Computed values

Task: estimate the r²SCAN result for Cu$_2$Ba$_3$P$_4$ in C2/m.
Answer: interband ε$_2$ at 0.5 eV 29, interband ε$_2$ at 0.75 eV 15, interband ε$_2$ at 1 eV 7.3, interband ε$_2$ at 1.25 eV 8.7, interband ε$_2$ at 1.5 eV 8.1 and interband ε$_2$ at 2 eV 8.6

Task: estimate the PET-MAD-S 1.6 (machine-learned potential) result for NbTiSi in P-62m.
Answer: lowest zone-centre optic mode frequency (negative when imaginary) 152.3 cm^-1

Q: What does GGA-PBEsol give for InAgTiZr in P4mm?
A: The cell volume per atom is 18.8 Å³ per atom.

Q: What does HSE give for the W vacancy complexed with a P substitutional on Se in 2H-WSe$_2$ (remark: P_Se–v_W(+1) can rearrange into a lower defect; P_Se–v_W(0) can rearrange into a lower defect; P_Se–v_W can rearrange into a lower defect)?
A: The ε(+/0) − E$_v$ is 0.02 eV and the donor ionization energy (+/0) is 1.43 eV.

Q: What does r²SCAN give for the Mg$_{18}$Ba$_5$Si$_{13}$(10-10) surface in P-62m (outermost layer Ba, subsurface Si)?
A: The workfunction is 2.41 eV.

Q: What does HSE give for the GaBiF$_6$(11-20) surface in R-3 (outermost layer F, subsurface 2 F, from the bulk band edges)?
A: The E$_{vac}$ − E$_{CBM}$ is 3.07 eV.

Task: estimate the r2SCAN+U result for ScMnO$_3$ in P2$_1$/c (at 300 K).
Answer: cutoff frequency for 50% of the phonon heat transport 109 cm^-1 and cutoff frequency for 90% of the phonon heat transport 398 cm^-1

Q: What does SevenNet-0 (machine-learned potential) give for AgNiCo$_8$ in P3m1 (+3% biaxial strain in the (11-20) plane, other dimensions held)?
A: The strain-induced change in total energy is 24.81 meV atom⁻¹ and the mean in-plane stress (negative in compression) is 10.51 GPa.

Q: What does r²SCAN give for Ag$_3$Sb in Pmmn (+1.5% biaxial strain in the (010) plane)?
A: The lattice constant a is 4.958 angstrom, the length of lattice vector b is 5.896 angstrom, the c is 5.403 angstrom, the density is 9.366 g/cc, the average nearest-neighbor distance is 2.936 angstrom and the shortest center-to-vertex distance in the Ag coordination polyhedron is 2.925 angstrom.
Experiment gives Ag3Sb (Pmmn) a = 4.85, b = 5.99, c = 5.24 Å (diffraction, on the paper's own axes). Experiment gives unstrained Ag3Sb (dyscrasite) a density of 9.74 g/cm³.

Q: What does B3LYP give for K$_4$GeP$_4$S$_{12}$ in C2/c (on the r2SCAN+rVV10 structure) (remark: it relaxed far from the starting structure)?
A: The calculated VBM–CBM gap is 3.45 eV.
In the lab, K4GeP4S12 (monoclinic) shows a band gap of 3.0 eV (single crystal).

Q: What does r²SCAN give for ordered RuSb$_{1.5}$P$_{0.5}$ in Pm?
A: The root-mean-square displacement of Ru along one axis at 0 K is 0.032 angstrom, the root-mean-square displacement of Sb along one axis at 0 K is 0.032 angstrom and the root-mean-square displacement of P along one axis at 0 K is 0.045 angstrom.

Task: estimate the r²SCAN result for BaGaO$_4$B in Pccn.
Answer: electron band mass 0.53 mₑ

Task: estimate the r2SCAN+rVV10 result for Sn$_2$Cs$_3$Br$_4$Cl$_3$ in Immm.
Answer: calculated VBM–CBM gap 1.09 eV

Q: What does r²SCAN give for Al$_4$Zn$_2$Y$_3$ in C2/m?
A: The interband ε$_2$ at 0.5 eV is 36, the interband ε$_2$ at 0.75 eV is 25, the interband ε$_2$ at 1 eV is 21, the interband ε$_2$ at 1.25 eV is 26, the interband ε$_2$ at 1.5 eV is 20 and the interband ε$_2$ at 2 eV is 13.

Task: estimate the r²SCAN result for Ta9Ir8Si8 in F-43m (no spin).
Answer: cell volume per atom 17.0 Å³ per atom

Q: What does r2SCAN+rVV10 give for AlTi$_2$B$_6$ in P6/mmm?
A: The magnetization M is 0.00 Bohr magnetons per atom.

Q: What does r²SCAN give for CuPd$_2$Fe in I4/mmm?
A: The magnetization is 0.86 T and the spin polarization at the Fermi level is -46 %.

Q: What does r²SCAN give for Ga$_2$BiS$_4$ in P4/nnc?
A: The stiffness matrix element C$_{11}$ is 55.2 GPa, the stiffness matrix element C$_{12}$ is -1.8 GPa, the stiffness matrix element C$_{13}$ is 7.4 GPa, the stiffness matrix element C$_{33}$ is 98.0 GPa, the stiffness matrix element C$_{44}$ is 15.8 GPa and the stiffness matrix element C$_{66}$ is 12.0 GPa.

Task: estimate the GGA-PBEsol result for the AlPdSr$_2$(11-20) surface in R3m (13.1 Å film).
Answer: workfunction 2.95 eV

Task: estimate the r²SCAN result for WC-type TaN.
Answer: magnetization M 0.00 Bohr magnetons per atom

Task: estimate the r²SCAN result for Al$_4$Ni$_5$Sc in P4/mmm.
Answer: interband ε$_2$ at 3 eV 10 and interband ε$_2$ at 5 eV 8.5

Q: What does r2SCAN with HSE06's shift give for Zn$_{0.72}$Ge$_{0.28}$O$_{1.28}$ glass (remark: a learned potential made the glass)?
A: The index of refraction at 633 nm is 1.919.

Q: What does BEEF-vdW give for PtCoSi$_2$ in Pmc2$_1$?
A: The average DOS within approximately ±0.2 eV of the Fermi level is 0.265 states/eV per atom.

Task: estimate the GGA-PBEsol result for Gd3AlC in Pm-3m (-3.6% biaxial strain in the (001) plane) (remark: without LO-TO splitting).
Answer: maximum zone-center phonon frequency (no LO-TO splitting) 347 cm^-1